First-principles data

Measurements on CaS (Fm-3m) find a volume of 23.03 Å³/atom (diffraction). When B1 CaS is calculated with HSE06, the volume is 23 Å³ per atom.
We ran r2SCAN on XeCl2 (Ibam) and found that its volume is 43 Å³ per atom.
When Zr2CN (P4/mmm) is calculated with PBEsol, the volume is 12 Å³ per atom.
We ran r2SCAN on Ni3BeSi4 (R3m) and found that its volume is 12 Å³ per atom.
As measured, HgF2 (Fm-3m) has a volume of 14.17 Å³/atom (diffraction). When HgF2 (Fm-3m) is calculated with r2SCAN, the volume is 14 Å³ per atom.
When TaAl3 (I4/mmm) is measured, the volume is 15.75 Å³/atom (293 K, diffraction). When D022 TaAl3 is calculated with PET-MAD-S 1.6 (machine-learned potential), the volume is 16 Å³ per atom.
Measurements on ThTe (Pm-3m) find a volume of 27.96 Å³/atom (diffraction). We ran r2SCAN+rVV10 on B2 ThTe and found that its volume is 28 Å³ per atom.
In experiments on HfB2 (P6/mmm), the volume is 9.90 Å³/atom (diffraction). We ran PBEsol on AlB2-type HfB2 (P6/mmm) and found that its volume is 10 Å³ per atom.
In experiments on P4S5 (P21/m), the volume is 23.20 Å³/atom (diffraction). We ran r2SCAN on beta-P4S5 and found that its volume is 25 Å³ per atom.
We ran PBEsol on D022 VAl3 (at 6 GPa) and found that its volume is 14 Å³ per atom.
Experimentally, Si (Fd-3m) has a volume of 20.02 Å³/atom (298 K, diffraction). When hexagonal diamond Si (P63/mmc) is calculated with PBEsol, the volume is 20 Å³ per atom.
Experiment gives unstrained BP (F-43m) a volume of 11.77 Å³/atom (diffraction). When c-BP (+1.6% uniaxial strain along [001]) is calculated with LDA, the volume is 11 Å³ per atom.
When SnGe2C (P3m1) is calculated with r2SCAN+rVV10, the volume is 18 Å³ per atom.
We ran r2SCAN on CuCrSe2 (R3m) and found that its volume is 19 Å³ per atom.
When ordered ZnSe0.25Te0.625S0.125 (Pm) is calculated with PBE, the volume is 27 Å³ per atom.
We ran r2SCAN on CsRbCr2Cl6 (P21) and found that its volume is 28 Å³ per atom.